Computed values

* Y2(CO3)2(SO4) [C2]: r2SCAN magnetic moment 0.0 μB per atom
* Li2AgSb [F-43m]: r2SCAN formation enthalpy -0.5 eV/atom
* Rb2PbCl6 [Fm-3m]: PBEsol theoretical band gap 1.2 eV
* YSc3Ge4 [Pmm2]: r2SCAN mean atomic volume 20 Å³/atom
* ordered Hg0.75Zn0.25(10-11) slab [P63/m]: r2SCAN E_surf 0.3 J/m^2
* BaMg2(AsO4)2 [R-3]: HSE06 theoretical direct gap Eg^dir 5.76 eV
* hexagonal close-packed Mg, -1.5% biaxial strain parallel to (0001): r2SCAN mean atomic volume 22 Å³/atom [lab value: unstrained Mg (P63/mmc): volume 23.24 Å³/atom (diffraction)]
* L12 Ti3Al: LDA density of states N(E) averaged over approximately EF ± 0.4 eV 1.117 states/eV per atom
* LuPdZn [P-62m]: PBE ρ 10.06 g/cm3, decomposition energy ΔEd (compound minus competing phases) 9 meV/atom, cohesive energy Ec 3.72 eV/atom, N(EF) 0.72 per eV per atom
* KV2O4 [Pnma]: r2SCAN+U magnetic moment 0.4 μB per atom
* CaCo2SbO6 [R3]: r2SCAN magnetic moment 0.3 μB per atom
* K2CaSnO4 [I-4]: r2SCAN theoretical direct gap Eg^dir 3.37 eV
* Bi4GeTe7 [P3m1]: HSE06 theoretical direct gap Eg^dir 0.32 eV [lab value: Bi4GeTe7 (P-3m1): band gap 0.22 eV (0 K)]
* rhombohedral Sb, +2% equibiaxial strain in (10-10), other strain components zero: r2SCAN (remark: doubtful) density of states N(E) averaged over approximately EF ± 0.2 eV 0.059 states/eV per atom, isotropically averaged Drude plasma energy 1.812 eV
* Mg4Co2GeO8 [P4/nmm]: r2SCAN+U maximum magnetic moment on an individual atom 2.59 μB, μ0M 0.00 T, lowest energy among non-FM spin configurations, referenced to FM -45 meV per magnetic atom
* GaBAs2 [R3m], +3% uniaxial deformation along [0001]: r2SCAN mean atomic volume 19 Å³/atom
* ZrSnS2 [P63/mmc]: r2SCAN theoretical band gap 0.0 eV
* ordered Mg0.75Zn0.25O(110) slab [P4/mmm], 4.3 Å thick film: PBE conduction band minimum below the vacuum level 2.7 eV
* ThIrSn [P-62m]: r2SCAN room-temperature resistivity 45 μΩ-cm
* YGaS3 [R3m]: r2SCAN+rVV10, averaged at 300 K average effective mass of holes 1.24 m_e
* zinc-blende CdS [F-43m], -1.2% biaxial strain in the (001) plane: PBEsol average electron effective mass 0.11 m_e [lab value: unstrained CdS (wurtzite, zincblende): electron mass 0.21 m_e (300 K)]
* antifluorite Na2Se [Fm-3m]: r2SCAN directionally averaged hole effective mass (harmonic mean) 0.886 m_e
* Li6Nd8Ti16O47 [Pm]: HSE06 (remark: 4f levels left out) theoretical band gap 4.2 eV
* HgCdSiTe4 [I-4]: r2SCAN+rVV10 mean atomic volume 32 Å³/atom
* Ca3PbSe4 [Pm-3m]: r2SCAN with spin-orbit coupling valence-band-edge spin splitting calculated with r²SCAN 0.000 meV, Rashba parameter at the VBM (r2SCAN) 0.00 eV Å, CBM spin splitting (r2SCAN) 0.000 meV, r2SCAN Rashba coefficient αR at the CBM 0.00 eV Å, valley splitting energy at the top of the valence band with the r2SCAN meta-GGA 0.000 meV
* CsRbF2 [P4/mmm]: r2SCAN+rVV10 ρ 5.05 g/cm3, decomposition energy ΔEd (compound minus competing phases) 57 meV/atom, cohesive energy Ec 3.71 eV/atom
* Li4NH [I41/a], +2% biaxial strain parallel to (100): PBEsol average electron effective mass 0.47 m_e
* CaLuPd2 [Fm-3m]: r2SCAN room-temperature resistivity 7 μΩ-cm
* RuCo3Si8 [R-3m]: PBE a 3.788 Å, lattice parameter c 38.79 Å, ρ 5.193 g/cm3, mean NN distance 2.313 Å, minimum first-shell coordination distance d_min of Co 2.262 Å, distance from Co to its farthest first-shell neighbor 2.336 Å
* double perovskite Sr2YbSbO6: r2SCAN maximum magnetic moment on an individual atom 0.94 μB, μ0M 0.08 T
* RuCoNiAl [F-43m], (110) surface, 8.1 Å film: LDA magnetic moment 0.4 μB per atom
* Ba3Ho4O9 [R-3c]: r2SCAN ρ 7.55 g/cm3, decomposition energy ΔEd (compound minus competing phases) -9 meV/atom